- CaNiN (P42/mmc, 6 atoms per cell): unit cell volume (lab-measured) 89.88 Å³
- GdB6 (CaB6 type, Pm-3m, 7 atoms per cell, single crystal, X-ray diffraction): unit cell volume (lab-measured) 69.38 Å³
- CaH4Cl2O2 (Pbcn, Z = 4, diffraction): unit cell volume (lab-measured) 531.3 Å³
- TcCl3 (C2/m, Z = 4, 100 K, diffraction): unit cell volume (lab-measured) 341.6 Å³
- HgBa2CuO4 (Hg-1201, P4/mmm, Z = 1, X-ray powder diffraction): unit cell volume (lab-measured) 143.5 Å³
- CO (cubic, P213, Z = 4): unit cell volume (lab-measured) 179.4 Å³
- Ca2CuO2Br2 (K2NiF4 type, I4/mmm, 14 atoms per cell, X-ray diffraction): unit cell volume (lab-measured) 259.2 Å³
- Sm3Ga5O12 (garnet, Ia-3d, 160 atoms per cell): unit cell volume (lab-measured) 1916 Å³
- GaH12C3N (R3m, hexagonal axes, 51 atoms per cell, 150 K, diffraction): unit cell volume (lab-measured) 498.9 Å³
- LiAlO2 (tetragonal, P41212, 16 atoms per cell): unit cell volume (lab-measured) 167.3 Å³
- CoTiO3 (ilmenite, R-3, hexagonal axes, Z = 6): unit cell volume (lab-measured) 307.6 Å³
- GaFe3Te2 (P63/mmc, Z = 2, single crystal, X-ray diffraction): unit cell volume (lab-measured) 232.8 Å³
- K2Se (fluorite or antifluorite, Fm-3m, Z = 4): unit cell volume (lab-measured) 454.9 Å³
- Be (hexagonal, P63/mmc, 2 atoms per cell): unit cell volume (lab-measured) 16.21 Å³
- NpIr2 (cubic Laves phase (MgCu2 type), Fd-3m, Z = 8): unit cell volume (lab-measured) 423.4 Å³
- Ce2W3O12 (C2/c, Z = 4, diffraction): unit cell volume (lab-measured) 1000 Å³
- MgPSe3 (R-3, hexagonal axes, Z = 6, diffraction): unit cell volume (lab-measured) 717.2 Å³
- BiF3 (Fm-3m, 16 atoms per cell, diffraction): unit cell volume (lab-measured) 201.3 Å³
- PuB2C (ThB2C-type rhombohedral, R-3m, hexagonal axes, Z = 9, single crystal, 295 K, hexagonal setting, single-crystal X-ray diffraction): unit cell volume (lab-measured) 396.9 Å³
- LiAlSi2O6 (C2/c, 40 atoms per cell, 293 K, diffraction): unit cell volume (lab-measured) 389.1 Å³
- PrN (B1, Fm-3m, 8 atoms per cell): unit cell volume (lab-measured) 137.6 Å³
- NiS2 (Pa-3, Z = 4): unit cell volume (lab-measured) 184 Å³
- Al3Pb5F19 (I4/mcm, 108 atoms per cell, diffraction): unit cell volume (lab-measured) 1476 Å³
- Ho3Ga5O12 (Ia-3d, 160 atoms per cell, 295 K, powder X-ray diffraction): unit cell volume (lab-measured) 1853 Å³